First-principles data

## Au
DFT-PBEsol results
electronic DOS in a window of about ±0.2 eV centered on the Fermi energy: 0.284 states/eV per atom
⟨vF⟩: 13.34 10⁵ m/s
G_VRH: 23.79 GPa
Young's modulus (Voigt–Reuss–Hill average): 68.29 GPa
stiffness matrix element C11: 194.1 GPa
stiffness matrix element C12: 167.7 GPa
measured: shear modulus = 28 GPa (fcc, 293 K), Young's modulus = 78 GPa (293 K), C11 = 192.9 GPa (fcc, single crystal, 298 K, adiabatic), C12 = 163 GPa (single crystal, 300 K)

## Cs2PbFe(CN)6 (Fm-3m)
r2SCAN+rVV10 results
V/N: 22.0 Å³ per atom

## monoclinic BiMn2O6 (No. 12)
r2SCAN+U results
remark: the magnetic order is undecided
total magnetic moment per atom: 0.64 μB per atom

## tetragonal AcAlN2 (No. 122)
r2SCAN+rVV10 results
crystallographic density Dx: 7.87 g/cm^3
cohesive energy: 5.67 eV atom⁻¹

## orthorhombic Rb2Zn3SiP4 (No. 21)
LAK results
ΔEf: -0.50 eV atom⁻¹

## TiSnSe4, atomically thin sheet
PW91 results
vacuum work function: 5.88 eV

## orthorhombic KBaGe3Te (No. 63), wavelength: 633, thickness: 10
r2SCAN+rVV10, for the best-conducting or the mean polarisation results
remark: above a zero of ε1 at 3.26 eV that is too damped to count
energy of the first plasmon for the polarisation of highest conductivity or averaged over polarisations: 11.10 eV

## Ag-doped SnSe (10^19.55 cm⁻³) grown at 550 °C with an anion share of 1
VASP (PBEsol) results
log10 hole carrier concentration (cm-3): 20.24
compensating charge density (log10 of the value in cm⁻³): 15.86
common logarithm of the solubility per cubic centimeter: 19.93
dopant supersaturation: -0.0714 eV

## chalcopyrite CdGeAs2 (I-42d), (110) surface, 4.2 Å film
HSE06+D3(BJ) results
computed E_gap: 1.55 eV
measured: bulk CdGeAs2 (I-42d): band gap = 0.53 eV (0 K)

## monoclinic CoMnF4 (No. 10)
r2SCAN+U results
crystallographic density Dx: 4.20 g/cm^3

## 2H-SiC (No. 186)
DFT (r2SCAN) results
lattice parameter a: 3.074 angstrom
c: 5.047 angstrom
crystallographic density Dx: 3.223 g/cm^3
mean nearest-neighbour distance: 1.882 angstrom
smallest separation between any silicon atom and another atom: 1.882 angstrom
measured: a = 3.08 Å (2H, approximate value), density = 3.18 g/cm³ (α (2H), single crystal, whiskers)

## CaAl2Si2-type BaMg2As2 (P-3m1)
HSE06@PBE results
computed E_gap: 1.73 eV

## tetragonal IrRhAl2 (No. 123), 1/1 superlattice
DFT-PBEsol results
bulk modulus K: 229 GPa

## monoclinic V(SO4)(OH) (No. 15)
DFT-PBE results
computed E_gap: 0.00 eV

## rhombohedral ScMgMnCo3 (No. 160)
DFT (r2SCAN) results
crystallographic density Dx: 5.88 g/cm^3
cohesive energy: 4.02 eV atom⁻¹
total DOS at the Fermi energy: 0.59 per eV per atom

## rock salt AgCl (No. 225)
DFT (LDA) results
bulk modulus K: 70 GPa
measured: bulk modulus = 44 GPa

## NaInBr3 (R-3)
optB86b-vdW results
V/N: 31.4 Å³ per atom

## CdInAlTe4 (I-4)
r2SCAN+rVV10 results
crystallographic density Dx: 5.40 g/cm^3
decomposition energy (negative if stable): -3 meV per atom
cohesive energy: 3.05 eV atom⁻¹

## tetragonal Li2ZnO2 (No. 142)
DFT (r2SCAN) results
ΔEf: -1.51 eV atom⁻¹

## antifluorite Li2Se, at p = 6 GPa
DFT-PBEsol results
lowest zone-centre optic mode frequency (negative when imaginary): 358.7 1/cm
mean phonon thermal conductivity κph at a temperature of 300 K: 25.51 W/(m·K)
κl,avg (300 K, no isotope scattering): 31.14 W/(m·K)

## NiAs-type AlP
DFT (r2SCAN) results
computed E_gap: 0.00 eV
measured: AlP (phase not stated): band gap = 2.5 eV (rounded value)

## tetragonal BeP2O6 (No. 121)
DFT-PBE results
ΔEf: -2.30 eV atom⁻¹

## alpha-Ta2C (P-3m1)
DFT (r2SCAN) results
electronic DOS in a window of about ±0.2 eV centered on the Fermi energy: 0.220 states/eV per atom
⟨vF⟩: 5.001 10⁵ m/s
Drude plasma energy ħω_p averaged over directions: 3.810 eV
in-plane Drude plasma frequency: 3.664 eV
bare c-axis plasma frequency ωp,c: 4.086 eV
direction-averaged ρλ: 22.39 10⁻¹⁶ Ω m²

## Pd, (001) plane strained biaxially by +2.25%
DFT-PBEsol results
product of resistivity and electron mean free path in the ab plane: 4.067 10⁻¹⁶ Ω m²
ρ0λ along c: 4.107 10⁻¹⁶ Ω m²
E_strained − E_unstrained: 4.759 meV per atom
average in-plane stress (tensile positive): 2.218 GPa

## 1H-CaAlSi (P-6m2)
DFT (r2SCAN) results
decomposition energy (negative if stable): -2 meV per atom

## trigonal Li5Mo3Ir7 (No. 156)
DFT-PBE results
total magnetic moment per atom: 0.00 μB per atom

## Cs2BeVF6 (Pmc21)
r2SCAN+U results
crystallographic density Dx: 3.87 g/cm^3
decomposition energy (negative if stable): 47 meV per atom

## zircon-type ZrSiO4, element: Si, hole: half
r2SCAN, with half a hole results
energy of the first inflection point in the half-core-hole (HCH) silicon K-edge XANES: 1844.1 eV
Si K-edge first peak position (half core hole): 1848.9 eV
absorption cross section at the first peak of the Si K edge (half core hole): 0.330 Mb
half-core-hole (HCH) energy of the silicon K-edge absorption maximum: 1848.9 eV

## tetragonal LuPtAu (No. 107)
isotropic Eliashberg theory in PBEsol results
isotropic Migdal–Eliashberg critical temperature: 0.0 K

## tetragonal CuGaI2 (No. 140)
hybrid DFT (HSE06) results
computed E_gap: 1.11 eV

## Cs2KIrBr6 (Fm-3m), element: Cs
a learned potential, harmonic, on a structure that the potential relaxed and DFT didn't results
lowest Γ-point optical phonon frequency from a machine-learned potential (negative if imaginary): -9 1/cm
maximum phonon frequency at Γ from a machine-learned interatomic potential (no NAC): 237 1/cm
lowest cell-doubling zone-boundary phonon frequency (MLIP, imaginary modes shown as negative): -1 1/cm
MLIP minimum phonon frequency ω_min (negative if imaginary, otherwise 0): -9 1/cm
upper limit of the phonon spectrum predicted by an ML potential: 246 1/cm

## NiVO3 (Cmcm)
DFT (r2SCAN) results
V/N: 13.5 Å³ per atom